When Nb2Sn (space group Cmcm) (element: Sn) is calculated with PBEsol, harmonic, at constant volume, the PBEsol harmonic phonon heat capacity CV at 298 K is 70.8 J/(mol K).
When Fe1 Ni1 Si2 (space group P2_1, No. 4) (element: Ni) is calculated with r²SCAN, harmonic, the upper-to-lower edge frequency ratio of the lowest phonon band gap (r2SCAN, 1 if no gap) is 1, the ZPVE (r²SCAN) is 53.6 meV atom⁻¹, the r²SCAN-calculated S_vib at 298 K is 81.6 J/(mol K), the nickel phonon band centre ωav (r2SCAN) is 210 cm^-1, the mean force constant of Ni (r2SCAN) is 170 N/m and the 1D u_rms(Ni) at 0 K (r2SCAN) is 0.0389 Å.
We ran r²SCAN, harmonic, at constant volume on ZrBeB (space group P63/mmc) and found that its harmonic phonon specific heat Cph at 298 K using the r2SCAN functional is 53.4 J/(mol K).
When CuAuBe2 (space group Fm-3m) (element: Au) is calculated with a learned potential, harmonic, at constant volume, on a structure that the potential relaxed and DFT didn't, the lattice specific heat Cv at 298 K (harmonic phonons, ML potential) is 86.4 J/(mol K).
As measured, KO3Br (R3m) has a heat capacity of 105 J/(mol K) (298 K). When KO3Br (space group R3m) is calculated with PBEsol, the lowest optical-branch frequency at the BZ center (negative for an imaginary mode) is 99.35 cm^-1, the isotropically averaged linear thermal expansion coefficient (TEC) at 300 K is 49.28 10⁻⁶/K, the CTE perpendicular to c at 300 K is 70.81 10⁻⁶/K, the linear expansion coefficient α∥c at 300 K is 6.231 10⁻⁶/K, the Grüneisen γ(300 K) is 1.378 and the constant-pressure heat capacity at 300 K is 107.75 J/(mol K).
We ran PBEsol on Au1 Sb1 Sr1 (space group P6_3/mmc, No. 194) and found that its lowest optical-branch frequency at the BZ center (negative for an imaginary mode) is 23.27 cm^-1, its isotropically averaged linear thermal expansion coefficient (TEC) at 300 K is 14.65 10⁻⁶/K, its CTE perpendicular to c at 300 K is 11.61 10⁻⁶/K, its linear expansion coefficient α∥c at 300 K is 20.72 10⁻⁶/K, its Grüneisen γ(300 K) is 1.429 and its constant-pressure heat capacity at 300 K is 74.67 J/(mol K).
When B8 Co1 Cu1 Lu2 (space group Amm2, No. 38) is calculated with PET-OMat, quasi-harmonic to first order, at constant pressure, on a structure that the potential relaxed and DFT didn't, the Cp at 300 K (MLIP) is 205 J/(mol K).
In experiments on VB2 (P6/mmm), the linear thermal expansion coefficient is 7.6 10⁻⁶/K (300 to 1300 K), the heat capacity is 46.98 J/(mol K) (298 K) and the standard entropy is 30.12 J/(mol K) (298.15 K). When hexagonal vanadium diboride (VB2) is calculated with PET-OMAD-S (machine-learned potential), the isotropically averaged linear thermal expansion coefficient (TEC) at 300 K is 5.233 10⁻⁶/K, the Grüneisen γ(300 K) is 1.345, the constant-pressure heat capacity at 300 K is 45.51 J/(mol K) and the entropy S at T = 298.15 K is 31.98 J/(mol K).
In experiments on NaH (Fm-3m), the linear thermal expansion coefficient is 64 10⁻⁶/K (295 K, quoted from Handbook of Physical Quantities), the heat capacity is 36.4 J/(mol K) (298.15 K, evaluated compilation) and the standard entropy is 40 J/(mol K) (298.15 K, evaluated compilation). When B1 sodium hydride (NaH) is calculated with PBE (remark: doubtful), the isotropically averaged linear thermal expansion coefficient (TEC) at 300 K is 37.08 10⁻⁶/K, the Grüneisen γ(300 K) is 1.277, the constant-pressure heat capacity at 300 K is 36.06 J/(mol K) and the entropy S at T = 298.15 K is 38.96 J/(mol K).
We ran PBEsol on Al2 Li3 (space group R-3m, No. 166) and found that its lowest optical-branch frequency at the BZ center (negative for an imaginary mode) is 210.1 cm^-1, its isotropically averaged linear thermal expansion coefficient (TEC) at 300 K is 23.80 10⁻⁶/K, its CTE perpendicular to c at 300 K is 20.84 10⁻⁶/K, its linear expansion coefficient α∥c at 300 K is 29.71 10⁻⁶/K, its Grüneisen γ(300 K) is 1.248 and its constant-pressure heat capacity at 300 K is 110.70 J/(mol K).
When half-Heusler LiCdAs (space group F-43m, No. 216) is calculated with PBEsol, the isotropically averaged linear thermal expansion coefficient (TEC) at 300 K is 15.92 10⁻⁶/K, the Grüneisen γ(300 K) is 1.319, the constant-pressure heat capacity at 300 K is 71.31 J/(mol K) and the entropy S at T = 298.15 K is 103.71 J/(mol K).
We ran PBEsol on In2 N1 P1 (space group P-4m2, No. 115) and found that its lowest optical-branch frequency at the BZ center (negative for an imaginary mode) is 84.94 cm^-1, its isotropically averaged linear thermal expansion coefficient (TEC) at 300 K is 4.604 10⁻⁶/K, its Grüneisen γ(300 K) is 0.705, its constant-pressure heat capacity at 300 K is 86.44 J/(mol K) and its entropy S at T = 298.15 K is 114.12 J/(mol K).
When NaGa2 (space group Imma) is calculated with PBEsol, harmonic, the PBEsol first phonon gap edge ratio (upper/lower, 1 if gapless) is 1, the E_ZPE from PBEsol phonons is 24.4 meV atom⁻¹ and the harmonic lattice entropy at 298 K from PBEsol phonons is 116.7 J/(mol K).
Measurements on CaF2 (Fm-3m) find a linear thermal expansion coefficient of 19 10⁻⁶/K (approximate), a Grüneisen parameter of 1.83, a heat capacity of 67.03 J/(mol K) and a standard entropy of 68.87 J/(mol K) (fluorite, 298.15 K). We ran PBEsol on fluorite calcium fluoride (CaF2) and found that its lowest optical-branch frequency at the BZ center (negative for an imaginary mode) is 250.2 cm^-1, its isotropically averaged linear thermal expansion coefficient (TEC) at 300 K is 19.01 10⁻⁶/K, its Grüneisen γ(300 K) is 1.809, its constant-pressure heat capacity at 300 K is 67.77 J/(mol K) and its entropy S at T = 298.15 K is 69.63 J/(mol K).
We ran r²SCAN, harmonic, at constant volume on B2 ScPt and found that its harmonic phonon specific heat Cph at 298 K using the r2SCAN functional is 47.8 J/(mol K).
We ran PET-MAD, harmonic, at constant volume, on a structure that the potential relaxed and DFT didn't on Cl1 Cu1 Hg1 S1 (space group P2/m, No. 10) and found that its lattice specific heat Cv at 298 K (harmonic phonons, ML potential) is 94.0 J/(mol K).
We ran PBEsol on ordered AlP0.25Sb0.75 (space group R3m, No. 160) and found that its lowest optical-branch frequency at the BZ center (negative for an imaginary mode) is 41.99 cm^-1, its isotropically averaged linear thermal expansion coefficient (TEC) at 300 K is 4.042 10⁻⁶/K, its Grüneisen γ(300 K) is 0.515, its constant-pressure heat capacity at 300 K is 44.90 J/(mol K) and its entropy S at T = 298.15 K is 60.84 J/(mol K).
We ran PBEsol on Zn4SeS3 (space group P-43m) and found that its isotropically averaged linear thermal expansion coefficient (TEC) at 300 K is 6.825 10⁻⁶/K, its Grüneisen γ(300 K) is 0.814, its constant-pressure heat capacity at 300 K is 183.36 J/(mol K) and its entropy S at T = 298.15 K is 248.48 J/(mol K).
When Ba1 P2 Re2 (space group I4/mmm, No. 139) is calculated with PBEsol, harmonic, at constant volume, the PBEsol harmonic phonon heat capacity CV at 298 K is 113.0 J/(mol K).
When Cu3 Ga1 O6 Sc2 (space group C2/m, No. 12) is calculated with PBEsol, the mean high-frequency relative permittivity is 6.102, the isotropically averaged linear thermal expansion coefficient (TEC) at 300 K is 3.091 10⁻⁶/K, the Grüneisen γ(300 K) is 0.490, the constant-pressure heat capacity at 300 K is 237.0 J/(mol K), the entropy S at T = 298.15 K is 268.2 J/(mol K) and the n∞ (orientational average) is 2.470.
In experiments on Pt (Fm-3m), the linear thermal expansion coefficient is 9 10⁻⁶/K (at STP), the Grüneisen parameter is 2.54 (derived from expansion, compressibility and heat capacity), the heat capacity is 26.5 J/(mol K) (298 K) and the standard entropy is 41.8 J/(mol K) (fcc, 298 K). When Pt (space group Fm-3m) is calculated with PET-OMAD-S (machine-learned potential), the isotropically averaged linear thermal expansion coefficient (TEC) at 300 K is 9.472 10⁻⁶/K, the Grüneisen γ(300 K) is 2.799, the constant-pressure heat capacity at 300 K is 24.74 J/(mol K) and the entropy S at T = 298.15 K is 40.31 J/(mol K).
When Al1 Ge1 O6 Sb1 (space group P312, No. 149) is calculated with r²SCAN, harmonic, at constant volume, the harmonic phonon specific heat Cph at 298 K using the r2SCAN functional is 150.3 J/(mol K).
When Bi1 F6 K3 (space group R3, No. 146) (temperature: 300) is calculated with PET-OMAD, anharmonic (SCPH), at 300 K (on a structure that the potential relaxed and DFT didn't), the equilibrium volume at 300 K (SCPH, MLIP) is 20.35 Å3/atom and the vibrational entropy at 300 K by SCPH in a learned potential is 354 J/(mol K).
We ran r²SCAN, harmonic on Ba1 Sn5 (space group P6/mmm, No. 191) and found that its upper-to-lower edge frequency ratio of the lowest phonon band gap (r2SCAN, 1 if no gap) is 1, its ZPVE (r²SCAN) is 14.2 meV atom⁻¹ and its r²SCAN-calculated S_vib at 298 K is 318.6 J/(mol K).